{"formula": "S4 Ti1 V1", "sg": "C2/m", "xc": "r²SCAN+rVV10", "electric field gradient Vzz at Ti [×10²¹ V/m²]": -2.85, "asymmetry parameter of the electric field gradient at Ti": 0.58, "size of the Ti NMR quadrupolar coupling CQ [MHz]": 17.0, "highest nuclear quadrupole resonance frequency of titanium [MHz]": 3.52, "electric field gradient Vzz at V [×10²¹ V/m²]": 3.38, "asymmetry parameter of the electric field gradient at V": 0.17}
{"formula": "Ho1 Pt1 Si1", "sg": "Pnma", "xc": "r²SCAN", "mean interband ε″ (800–2500 nm)": 22}
{"formula": "In9 Sc11 Zn4", "sg": "Cmmm", "xc": "r²SCAN", "⟨q_Bader⟩(Sc) [e]": 1.35, "⟨q_Bader⟩(Zn) [e]": -1.22, "⟨q_Bader⟩(In) [e]": -1.11}
{"formula": "C6 N9 Nd1", "sg": "Cmcm", "xc": "r²SCAN", "⟨q_Bader⟩(Nd) [e]": 2.34, "⟨q_Bader⟩(C) [e]": 1.79, "⟨q_Bader⟩(N) [e]": -1.45}
{"formula": "RbClO3", "sg": "R3m", "xc": "r²SCAN", "Frohlich constant for electrons": 6.54, "Fröhlich polaron coupling constant for holes": 10.7, "average LO phonon energy [meV]": 26}
{"formula": "Mo1 Sn1 W1", "sg": "I4/mmm", "xc": "r²SCAN", "Re εr at 633 nm wavelength": 28, "imaginary part of the dielectric constant at a wavelength of 633 nm": 34}
{"formula": "NiAs-type PtSn", "sg": "P63/mmc", "case": "-0.75% biaxial strain in the (0001) plane", "xc": "GGA-PBEsol", "volume [Å3/atom]": 19.8, "experiment": "unstrained PtSn (P63/mmc): volume = 19.91 Å³/atom (diffraction)"}
{"formula": "C10H12O8", "sg": "P-1", "case": "pressurized to 1.5 GPa", "xc": "r²SCAN+D3(BJ)", "remark": "without LO-TO splitting", "highest-frequency Γ mode without LO–TO splitting [cm^-1]": 3230}
{"formula": "CaMg30VO32", "sg": "P4/mmm", "xc": "r²SCAN+U", "volume [Å3/atom]": 9.5}
{"formula": "Au1 Co2 La1", "sg": "R3m", "xc": "HSE", "remark": "doubtful: it relaxed to a cell whose proportions differ from the given one's by over 8%", "volume [Å3/atom]": 21.2}
{"formula": "Li1 Pr1 S2", "sg": "R-3m", "xc": "DD-RSH-CAM", "remark": "4f levels left out", "calculated energy band gap [eV]": 3.08}
{"formula": "Cu1 In1 Mg2 Se4", "sg": "I-4", "xc": "r²SCAN", "ΔHf [eV/atom]": -1.00}
{"formula": "Bi3 In8", "sg": "C2/m", "xc": "r²SCAN+rVV10", "R(450 nm) [%]": 81, "R(550 nm) [%]": 79, "R(633 nm) [%]": 79, "R(650 nm) [%]": 79}
{"formula": "C4 Co1 Ti4", "sg": "P4/nmm", "xc": "GGA-PBEsol", "calculated energy band gap [eV]": 0.00}
{"formula": "Mo1 O5 Ta1", "sg": "C2/c", "xc": "r²SCAN+U", "m*_DOS (electrons) [mₑ]": 1.6, "conduction-band effective DOS at 300 K [per cm³]": 5.2e+19, "energy offset of the next same-spin conduction band [eV]": 0.14, "spin splitting between the conduction band edges [eV]": 0.50, "hole effective mass mh* [mₑ]": 1.4, "DOS effective mass m*_DOS (holes) [mₑ]": 2.1}
{"formula": "brownmillerite Sr2In2O5", "sg": "Ima2", "case": "-0.8% isotropic strain within the (100) plane", "xc": "r²SCAN", "remark": "doubtful", "harmonic mean of the directional hole effective masses [mₑ]": 0.729}
{"formula": "TaRuRhGa", "sg": "I-4m2", "xc": "r²SCAN", "volume [Å3/atom]": 14.7}
{"formula": "YZr3Rh4", "sg": "R-3m", "xc": "r²SCAN", "ΔHf [eV/atom]": -0.83}
{"formula": "MnPt4Cd3", "sg": "Pmmm", "case": "on the lattice of MnPt4Zn3", "xc": "r²SCAN", "near-Fermi-level density of states (DOS, window half-width ≈ 0.2 eV) [states/eV per atom]": 0.198, "DOS spin polarization near EF [%]": -9.89, "maximum atom-resolved spin moment [μB]": 4.083}
{"formula": "Ni2WSe4", "sg": "I-42m", "case": "at 300 K", "xc": "r²SCAN+rVV10", "50% quantile of the κL-weighted phonon frequency distribution [cm^-1]": 40, "90% quantile of the κL-weighted phonon frequency distribution [cm^-1]": 94}
{"formula": "Ca3Ta2O8", "sg": "I41/a", "xc": "r²SCAN", "ΔHf [eV/atom]": -3.31}
{"formula": "Ga4 Hg1 P4 Se1", "sg": "R3m", "case": "Se vacancy (V_Se), under the most favorable growth conditions for the defect", "xc": "r²SCAN with HSE06 band edges", "remark": "further charges may be stable", "midgap formation energy [eV]": 0.55}
{"formula": "Zr5Sn3P", "sg": "P63/mcm", "case": "(10-12) surface", "xc": "r²SCAN", "WF [eV]": 3.59}
{"formula": "Pd2CuAg", "sg": "R-3m", "case": "(0001) surface", "xc": "r²SCAN+rVV10", "specific surface energy [J/m2]": 1.55}
{"formula": "Cl8 Cr1 Np2", "sg": "C2/m", "xc": "r²SCAN+U+rVV10", "effective electron mass in the b direction [mₑ]": 22, "effective mass of electrons at an angle of 4° to the crystallographic c axis [mₑ]": 27, "conduction-band effective mass 4° off the bc-plane normal [mₑ]": 43}
{"formula": "RuBr4", "sg": "P2/m", "xc": "r²SCAN+rVV10", "me* (7° from [101]) [mₑ]": 4.2, "effective electron mass in the b direction [mₑ]": 8.3, "me* (3° from [10−1]) [mₑ]": 12}
{"formula": "Ca1 Eu1 P2 Rb2", "sg": "P-4m2", "case": "151Eu Mössbauer parameters", "xc": "r²SCAN+rVV10", "δIS (Eu, rel. to EuF3) [mm/s]": -8.2, "Eu Mössbauer quadrupole coupling constant e²qQ [mm/s]": 12.55, "electric field gradient Vzz at Eu [×10²¹ V/m²]": 9.98, "asymmetry parameter of the electric field gradient at Eu": 0.00}
{"formula": "CaGeO3 wollastonite", "case": "Te-on-Ge substitution (Te_Ge) (site 2 of 3), substitution level 1/6", "xc": "HSE", "calculated widest gap in the density of states around EF [eV]": 4.447, "calculated E_gap (HOMO-LUMO) [eV]": 4.447}
{"formula": "Fe7Ir", "sg": "Im-3m", "xc": "r²SCAN", "spectral position of the reflectivity minimum [nm]": 390, "reflectance at the dip minimum [%]": 46}
{"formula": "Tl2CuCl2F2", "sg": "Cmce", "xc": "r²SCAN+U+rVV10", "maximum spin moment within an atomic sphere [μB]": 0.70, "E(best non-AM order) − E(best AM order) [meV per magnetic atom]": -4.8}
{"formula": "Ca3 Ir2 La1 Mn2 O12", "sg": "P1", "xc": "r²SCAN+U", "ρλ figure of merit along the worst transport axis [×10⁻¹⁶ Ω m²]": 133, "transport spin polarisation [%]": 100}
{"formula": "stibiocolumbite (NbSbO4)", "case": "Sb self-interstitial (Sb_i)", "xc": "r²SCAN with HSE06 band edges", "remark": "further charges may be stable", "transition level (5+/3+) above Ev [eV]": 1.40, "transition level (5+/3+) below Ec [eV]": 2.33, "transition level (3+/+) above Ev [eV]": 2.99, "transition level (3+/+) below Ec [eV]": 0.74}